Computed values

1T-PtSe$_2$ by rev-vdW-DF2 => V/N 20.6 Å³ per atom [experimental value: volume 20.18 Å³/atom (diffraction)]
ZrSi2-type HfSi$_2$ by DFT (r2SCAN) => elastic stiffness C44 112 GPa, elastic stiffness C55 128 GPa, elastic stiffness C66 116 GPa
B$_3$Ca$_5$FO$_9$ [Cm, no. 8], beryllium substituting for boron ($\mathrm{Be_{B}}$), site multiplicity 4, Wyckoff letter b, coordinates 0.42, 0.3, 0.05 by r2SCAN with HSE06 band edges => zero-phonon energy for electron capture at a centre of charge 0 4.74 eV, Franck–Condon shift for electron capture at charge 0 1.78 eV, average phonon energy for electron capture in charge state 0 71 meV, lower limit of the Huang-Rhys parameter for electron capture at q = 0 25.2, PL peak position for radiative electron capture by the 0 charge state 2.96 eV
spinel Co$_2$MgO$_4$ by r2SCAN+U (remark: without LO-TO splitting) => highest optical phonon frequency at Γ 727 cm⁻¹
Se$_3$Sn$_2$Sr [Pmc2$_1$, no. 26] by r2SCAN+rVV10 => average Bader charge of Sr 1.49 e, average Bader charge of Sn 0.85 e, average Bader charge of Se -1.06 e
Ca$_3$GaSn$_3$ [C2/m, no. 12] by DFT (r2SCAN) => product of resistivity and electron mean free path along the least favourable axis 67.3 ×10⁻¹⁶ Ω m²
Cd$_8$SeTe$_7$ [F-43m, no. 216], electron transport by r2SCAN with spin–orbit coupling => peak relaxation-time-normalized power factor at 300 K 1.2 ×10¹⁰ W/(m K² s), peak relaxation-time-normalized power factor at 600 K 3.2 ×10¹⁰ W/(m K² s), peak relaxation-time-normalized power factor at 900 K 5.8 ×10¹⁰ W/(m K² s)
NZP-type CaHf$_4$O$_{24}$P$_6$, evaluated at temperature T = 300 K by DFT (r2SCAN) => median group velocity of heat-carrying phonons 2.8 km/s
monolayer Sb2Te3 on PtTe2 by r2SCAN+rVV10 with HSE06 band edges (remark: this method failed a lab check: a barrier's change between two contacts, against spectra) => electron Schottky barrier -0.071 eV, hole Schottky barrier 0.805 eV
As$_4$Ga$_5$Sb [R3m, no. 160] by BEEF-vdW => V/N 25.4 Å³ per atom
P$_3$STe$_2$Y$_6$ [C2/m, no. 12] by vdW-DF3-opt1 => ΔH$_f$ -1.77 eV per atom
Ta$_3$Tc [P4/nmm, no. 129], (103) surface by DFT (r2SCAN) => work function Φ 4.30 eV
MgFeSn4 [I4/mcm] by DFT (r2SCAN) => N(E$_F$) 0.26 per eV per atom
Ruddlesden–Popper O$_7$Sr$_3$Ti$_2$ [I4/mmm, no. 139], oxygen vacancy ($\mathrm{V_{O}}$), site multiplicity 2, Wyckoff letter b, coordinates 0, 0, 0.5 by hybrid DFT (HSE06) (remark: further charges may be stable) => trap level E$_t$ − E$_v$ (2+/+) 3.46 eV, trap depth E$_c$ − E$_t$ (2+/+) 0.00 eV, trap level E$_t$ − E$_v$ (+/0) 3.46 eV, trap depth E$_c$ − E$_t$ (+/0) 0.00 eV
BiI$_2$LuO$_2$ [P4mm, no. 99] by r2SCAN+D3(BJ) => lowest zone-center optical phonon frequency (negative if imaginary) 46.00 cm⁻¹
NS$_2$Ti$_6$ [C2/m, no. 12] by DFT (r2SCAN) => ω$_p$ 2.55 eV, v$_F$,rms 2.27 ×10⁵ m/s, figure of merit ρ$_{0λ}$ 18.7 ×10⁻¹⁶ Ω m², lowest Drude plasma frequency 2.19 eV, highest plasma frequency ω$_p$ in any direction 2.75 eV, ρλ product along the best axis 16.4 ×10⁻¹⁶ Ω m²
B$_2$O$_6$SrTe [R-3, no. 148] by DFT (r2SCAN) => average Bader charge of Sr 1.70 e, average Bader charge of B 2.41 e, average Bader charge of Te 2.49 e, average Bader charge of O -1.50 e
Ba2Cd(BO3)2 [C2/m] by DFT (r2SCAN) => rms displacement of B along the a axis at 298 K 0.081 Å, RMS atomic displacement (B, b axis, 298 K) 0.078 Å, rms displacement of B along c at 298 K 0.089 Å, rms displacement of O along the a axis at 298 K 0.093 Å, RMS atomic displacement (O, b axis, 298 K) 0.088 Å, rms displacement of O along c at 298 K 0.123 Å
AlCuHg$_2$S$_4$ [I-4, no. 82] by hybrid DFT (HSE06) => computed band gap 1.38 eV
Mg5Te4Se [P3m1] by r2SCAN+rVV10 => ΔH$_f$ -1.10 eV per atom
FeNi$_3$SnTi$_2$Zn [R3m, no. 160] by DFT (r2SCAN) => bulk modulus B$_0$ 163 GPa
CsAu2Cl2I [P21/m] by hybrid DFT (HSE06) => lowest zone-center optical phonon frequency (negative if imaginary) -54.10 cm⁻¹
SnYbZn [P6$_3$mc, no. 186], (10-10) surface, d$_{slab}$ = 11.9 Å by hybrid DFT (HSE06) => work function Φ 4.38 eV
Ir$_4$NbV$_3$ [I4/mmm, no. 139] by DFT-PBEsol => V/N 14.0 Å³ per atom
NbB5O10 [P21/c] by DFT (r2SCAN) => ΔH$_f$ -2.53 eV per atom
CuPtTaZn [F-43m, no. 216] by DFT (r2SCAN) => density of states at the Fermi energy including spin-orbit interaction 0.24 per eV per atom, cohesive energy including spin-orbit coupling 4.85 eV per atom
UO3 [Pm-3m], O vacancy, in equilibrium with the phases into which the crystal would decompose by r2SCAN with HSE06 band edges (remark: further charges may be stable; The perfect crystal gains by a distortion that a defect or a carrier set off in another calculation, so it is probably unstable at 0 K, and these numbers are for the undistorted form) => defect formation energy of the +2 charge state for E$_F$ at the valence band edge -1.91 eV, defect formation energy of the +1 charge state for E$_F$ at the valence band edge -0.02 eV, defect formation energy of the 0 charge state for E$_F$ at the valence band edge 2.58 eV
C18H34N4O10U [P-1] by r2SCAN+rVV10 => ΔH$_f$ -0.43 eV per atom
TlVW2O8 [P-3m1] by r2SCAN+U => conduction-band effective mass parallel to the ab plane 18 mₑ
Au$_7$In$_2$Si$_2$Sr [C2/m, no. 12] by DFT (r2SCAN) => perceptual lightness L* 84, a* coordinate in CIELAB color space -1, b* (CIELAB color) 3, chroma C* 3
Aurivillius-phase Bi$_2$O$_9$W$_2$ [Pbcn, no. 60], cobalt substituting for tungsten ($\mathrm{Co_{W}}$) by r2SCAN with HSE06 band edges (remark: further charges may be stable) => trap level E$_t$ − E$_v$ (2+/+) 1.05 eV, trap depth E$_c$ − E$_t$ (2+/+) 2.51 eV, trap level E$_t$ − E$_v$ (+/2-) 1.17 eV, trap depth E$_c$ − E$_t$ (+/2-) 2.40 eV, trap level E$_t$ − E$_v$ (2-/3-) 1.62 eV, trap depth E$_c$ − E$_t$ (2-/3-) 1.94 eV
CaMg$_2$N$_2$(0001) (P-3m1) with a Ga(111) (Cmce) overlayer by r2SCAN+rVV10 (remark: this method failed a lab check: work of separation) => ideal work of separation 1.24 J/m^2